DFT results

Task: estimate the DFT (r2SCAN) result for the (001) face of rocksalt InSe (17.4 Å film).
Answer: WF 4.26 eV
As measured, InSe (R3m) has a work function of 4.5 eV ((001) face, XPS secondary-electron cutoff).

Q: What does DFT (r2SCAN) give for the (001) face of Ga₅CoEr (space group P4/mmm, No. 123) (outermost layer ErGa, subsurface 2 Ga)?
A: The WF is 3.51 eV.